First-principles data

formula	space group	system	method	remark	result	experiment
V3WRu2	P4/mmm	-	HSE06 hybrid DFT	doubtful: it includes the strain energy of another functional's geometry	energy of formation -0.3 eV/atom	-
amorphous Hf0.9La0.05Ta0.05O2	-	-	r2SCAN+rVV10	a learned potential made the glass; this method failed its lab check; its conductivities tend to be low	Allen-Feldman thermal conductivity (600 K) 0.972 W/(m K)	-
BaFeCoP2	I-4m2	point defect Fe_Co^{0}, cell size N_atoms = 25	DFT (PBEsol)	-	density of states within about 0.4 eV of the Fermi level 0.501 states/eV per atom	-
Bi3Al5O12	Ia-3d	-	r2SCAN meta-GGA	-	lattice thermal conductivity in its best direction at 300 K by the Boltzmann equation in r2SCAN 2.19 W/(m K)	-
Cmcm ZrGe2(001) on Cm B4C(010)	-	-	r2SCAN+rVV10 with HSE06 band edges	this method failed a lab check: a barrier's change between two metals on one substrate	electron barrier 2.04 eV; hole barrier 1.74 eV	-
BaSr2ZrAl2O9	P-3m1	-1% biaxial strain in the (0001) plane	r2SCAN meta-GGA	-	volume 12 Å³/atom	-
Sr3CoO5	I4/mcm	-	r2SCAN+U	-	distance to the next valence band of its spin 0.00 eV	-
Mn5Si3-type Zr5Si3	P63/mcm	-	rev-vdW-DF2	-	density of states within about 0.4 eV of the Fermi level 0.531 states/eV per atom	-
Ti2TaNb3	P-1	-	r2SCAN meta-GGA	-	states at the Fermi level 1.42 per eV per atom	-
C8H6ClF3N2O4	P-1	-	r2SCAN+rVV10	-	bulk modulus 14 GPa	-
ScCuZn	Amm2	-	r2SCAN meta-GGA	-	shear modulus 55.1 GPa; Young's modulus 140 GPa; Poisson ratio 0.28; density 6.19 g/cm³; hydrostatic bulk modulus 104 GPa; universal anisotropy index 0.06	-
weberite-type Ca2Sb2O7	-	hole carriers	HSE06 + SOC	-	highest power factor over relaxation time (300 K) 14 ×10¹⁰ W/(m K² s); highest power factor over relaxation time (600 K) 25 ×10¹⁰ W/(m K² s); highest power factor over relaxation time (900 K) 28 ×10¹⁰ W/(m K² s)	-
MnFe6In3GaTiO18	Pc	-	r2SCAN+U	-	shear modulus 73 GPa; Young's modulus 194 GPa	-
SrAg2S2	P-3m1	-	HSE06 hybrid DFT	-	calculated band gap 1.8 eV	-
Pb2MnI6	P-31m	-	r2SCAN+U+rVV10	-	hole mass (in the ab plane) 0.77 m_e; hole mass (along c) 1.2 m_e	-
CsSbH2Br8	P-1	-	r2SCAN+rVV10 shifted to the HSE06 gap	-	calculated onset above band gap 0.00 eV; onset of direct absorption at 10 per μm 2.50 eV; direct absorption at 589 nm 2.0 per μm; efficiency of an ideal solar cell 0.5 μm thick by direct absorption 21.7 %	-
RuAl(110) on a ZrO2(001) (baddeleyite structure) substrate	-	-	r2SCAN+rVV10 with HSE06 band edges	-	electron barrier 1.32 eV	-
LaRhCuGa2	P4/nmm	-	r2SCAN meta-GGA	-	colour CIELAB (L*) 81; colour CIELAB (a*) 0.00; colour CIELAB (b*) 7; colour CIELAB (C*) 7	-
GaN	P63/mmc	-	DFT-LDA	-	volume 10 Å³/atom	GaN (P63mc): volume 11.52 Å³/atom (diffraction)
Ba4CaMo3O12	Immm	-	r2SCAN+U	-	bulk modulus 145 GPa	-
HfZr4Zn	P4/mmm	+1.5% biaxial strain in the (100) plane	LAK	-	calculated band gap 0.0 eV	-
ordered Ta0.5Nb1.5CoNi	I4mm	(1,1) superlattice	DFT (PBEsol)	-	volume 14 Å³/atom	-
L12 AuPd3	Pm-3m	-	EAM (force field)	-	volume 15 Å³/atom	-
SrIrIn3	Imma	-	r2SCAN meta-GGA	-	electrons per atom (filled shells, Ir 5d) 8.2; band centre from the Fermi level (filled shells, Ir 5d) -2.88 eV; electrons per atom (filled shells, In 5s) 1.2; band centre from the Fermi level (filled shells, In 5s) -5.92 eV; electrons per atom (filled shells, In 5p) 2.2; band centre from the Fermi level (filled shells, In 5p) -2.91 eV	-
SrMgSi	P63/mmc	-	r2SCAN shifted to the HSE06 gap	-	refractive index at long wavelengths 3.98; electronic permittivity 15.9; refractive index at 589 nm 3.44; birefringence at long wavelengths 0.413; birefringence at 589 nm 1.619; onset of direct absorption at 1 per μm 0.82 eV	-
Bi6Cu3S10I	Pnma	-	PBE0	-	calculated band gap 2.1 eV	-
Ti2Ir2BiSb	Pm	-	r2SCAN meta-GGA	-	mean electron mass 0.82 m_e	-
Ga_Si at the NiSi(010)/Si(001) interface	-	1.69×10¹⁴/cm²	r2SCAN meta-GGA	an idealized interface; this method failed its lab check	electron barrier 0.54 eV; hole barrier 0.24 eV	-
LaPtCu4	P-6m2	-	r2SCAN meta-GGA	-	reflectance (450 nm) 51 %; reflectance (550 nm) 51 %; reflectance (633 nm) 57 %; reflectance (650 nm) 58 %	-
Al3CrO6	Pc	-	r2SCAN+U	-	elastic constant (C46) -2.2 GPa	-
AlB2PAs2	Imm2	at 15 GPa	PET-MAD-S 1.6 (machine-learned potential)	-	mean lattice thermal conductivity at 300 K 128.2 W/(m K); mean lattice thermal conductivity at 300 K with a single isotope of each element 129.2 W/(m K)	-
RaCu2O2	I41/amd	-	r2SCAN meta-GGA	-	shear modulus 21 GPa; Young's modulus 57 GPa	-